Compound	Symmetry	measured	Functional	B$_{0}$ [GPa]
VRhGe	F-43m	-	PBEsol	188
As2 Ba1 Sn2	#166	-	r2SCAN+rVV10	46
Cl1 O1 Ti1	#59	bulk modulus = 31 GPa (orthorhombic layered oxyhalide, ambient-pressure phase, 300 K, synchrotron x-ray powder diffraction)	LDA	46
Ag2 F8 Mn1	#12	-	r2SCAN+U	48
Ca1 Mo2 O4	#62	-	r2SCAN+U	167
LaMg4Ga3	P4/mmm	-	r²SCAN	54
SrGeO3	P212121	SrGeO3 (Pm-3m): bulk modulus = 194 GPa (powder X-ray diffraction in a diamond anvil cell)	r²SCAN	59
Ba1 C1 F1	#12	-	r²SCAN	48
HP3-SiS$_{2}$	-	-	r²SCAN	30
BaLaZn2Si2	P-3m1	-	r²SCAN	62
Mg2 O7 P1 V1	#8	-	r²SCAN	114
Br1 Na1 O3	#198	bulk modulus = 29.71 GPa (cubic, single crystal, 300 K, Hill average of single-crystal constants, adiabatic, ultrasonic pulse)	PBE+D3	30
Cu1 Ni2 Pt1 Sc4	#166	-	r²SCAN	119
Ca2CoRhO6	P-1	-	r2SCAN+U	168
C2 N1 Ta4	#166	-	r²SCAN	295
Al5 Si1	#65	-	r²SCAN	92
B1 Be2 N4 P1	#20	-	r²SCAN	257
Hf1 P1 Ru1	#189	-	r²SCAN	235
Ag1 Ga1 S4 Zn2	#121	-	r²SCAN	74
Mo1 Pd3	#166	-	EAM (force field)	144
C2H8AgN2O4Re	P-1, triclinic	-	r2SCAN+rVV10	23
SrGaSn	P3m1	-	r²SCAN	43
Er5 Si3	#193	-	r²SCAN	80
Ba8 Pt3 Si43	#155	-	r²SCAN	85